Simulation summary

Mg4InGa (P4/mmm); DFT (r2SCAN); volume-normalised absorption cross-section of a small spherical particle in water over 400–700 nm 7.3 μm²/μm³; volume-normalised absorption cross-section of a small spherical particle in water over 700–1350 nm 13 μm²/μm³
WRu6Al5 (021) surface (Cmmm), top layer half a plane of Al, then Ru, Al, Ru, Al, Ru and W; DFT (r2SCAN); γ_surf 3.01 J/m2
SmCoB5O10 (P21/c); r²SCAN+U (remark: 4f levels left out; 4f moments left out); band gap pressure coefficient -7.6 meV/GPa; calculated V(dE_g/dV) 1.21 eV; calculated volume deformation potential of the minimum direct band gap 1.14 eV; d ln M/d ln V -0.01; incompressibility K 160 GPa
Sc3RhSi3 (C2/m); DFT (r2SCAN); mean atoms-in-molecules (AIM) basin volume for Sc 11.6 Å^3; mean atoms-in-molecules (AIM) basin volume for Rh 21.0 Å^3; mean atoms-in-molecules (AIM) basin volume for Si 21.9 Å^3
NiAlSb (P4/nmm); r²SCAN+rVV10; average volume per atom 17.0 Å³/atom
V2PdPt (P4/mmm); DFT (r2SCAN); maximum ρλ over the transport axes 10.4 ×10⁻¹⁶ Ω m²
Ti10Sn3Bi3 (P-62m); DFT (r2SCAN); calculated band gap with SOC 0.00 eV
Ca4AgAl (P4/mmm); DFT (r2SCAN); number of electrons in occupied 4d states per Ag atom 9.9; centroid of the occupied Ag 4d PDOS (E_F = 0) -4.97 eV; number of electrons in occupied 3p states per Al atom 3.1; centroid of the occupied Al 3p PDOS (E_F = 0) -1.35 eV
VFeRh2 (I4/mmm); DFT (r2SCAN); ε_2^inter(0.5 eV) 47; ε_2^inter(0.75 eV) 50; ε_2^inter(1 eV) 39; ε_2^inter(1.25 eV) 50; ε_2^inter(1.5 eV) 51; ε_2^inter(2 eV) 39
Na2NpTiS4 (P2/m); DFT (r2SCAN); energy above the ground-state hull 45 meV/atom; cohesive energy E_c 4.59 eV atom⁻¹; ρ 4.52 g cm⁻³; ΔH_f (incl. SOC) -1.708 eV atom⁻¹
Ru2Si/α-Ga2O3(11-20) stack; DFT (r2SCAN); energy per unit interface area 0.01 J/m2
BaSi2 (P6/mmm), (10-11) surface, 14.5 Å film; r²SCAN+SOC (remark: doubtful: the reference from which the result counts may be unsound); γ_surf 0.36 J/m2
SrY2Te4 (Pnma); r²SCAN+rVV10; m_e* along b 0.24 m0; electron mass parallel to the c-axis 0.76 m0; m_e*[100] 1.2 m0
half-Heusler MnNiSb (F-43m); r²SCAN + SOC; m_orb(Mn) for M ∥ a 0.017 μ_B; m_orb(Ni) for M ∥ a 0.008 μ_B; m_orb(Sb) for M ∥ a 0.002 μ_B
Ba3Al10TiO20 (C2/m); hybrid DFT (HSE06); calculated bandgap energy 5.11 eV
vertical PtSSe/WSe2 heterostructure of monolayers; r²SCAN+rVV10; interlayer binding energy per unit area 16.1 meV/Å²; interlayer distance 3.56 Å; interface dipole energy 0.0674 eV
PtGe4 (P4/nbm); DFT (r2SCAN); single-crystal elastic constant C11 149 GPa; single-crystal elastic constant C12 57.7 GPa; single-crystal elastic constant C13 63.2 GPa; single-crystal elastic constant C33 122 GPa; single-crystal elastic constant C44 17.2 GPa; single-crystal elastic constant C66 54.8 GPa
C12H20Cl2N2OPt (P-1); r²SCAN+rVV10 shifted to the HSE06 gap; 589 nm refractive index for polarization 39° off the c-axis 1.70; index of refraction at 589 nm along a principal axis tilted 14° from b 1.82; n(589 nm) at 34° from the a axis 1.88
cubic perovskite BaNbO3, under 15 GPa pressure; WC; average volume per atom 12.7 Å³/atom; vs expt.: BaNbO3 (Pm-3m) at ambient pressure: volume 13.18 Å³/atom (diffraction)
Zn0.4375Cd0.5625S0.5625Te0.4375/GaAs0.4375P0.1875Sb0.375 on InP(110); HSE06 + SOC; VBM of Zn0.4375Cd0.5625S0.5625Te0.4375 relative to GaAs0.4375P0.1875Sb0.375 -0.848 eV; calculated E_g(Zn0.4375Cd0.5625S0.5625Te0.4375) 1.529 eV; calculated E_g(GaAs0.4375P0.1875Sb0.375) 0.652 eV
melt-quenched amorphous La20Al20O60, interstitial N, averaged over sites; DFT (r2SCAN) (remark: the same calculation in HSE06 failed its lab check; a learned potential made the glass); (0/3-) thermodynamic transition level above the valence band edge 2.13 eV
Ni5IrSe12 (C2/m); r²SCAN+rVV10; partial DOS of Ni 3d states at E_F per eV and Ni atom 0.14; partial DOS of Ir 5d states at E_F per eV and Ir atom 0.20; partial DOS of Se 4p states at E_F per eV and Se atom 0.23
Ba4Ag3Sn (Pmm2); DFT (r2SCAN) (remark: metallic, and in good metals electrons carry most of the heat); B/G 2.04; longitudinal sound velocity v_L 2.71 km/s; speed of sound (transverse waves) 1.48 km/s; Debye-averaged speed of sound 1.65 km/s; Debye temperature θ_D 146 K; minimum phonon thermal conductivity 0.28 W/m·K
K2CdUTe4 (P2/m); r²SCAN+rVV10; average volume per atom 34.9 Å³/atom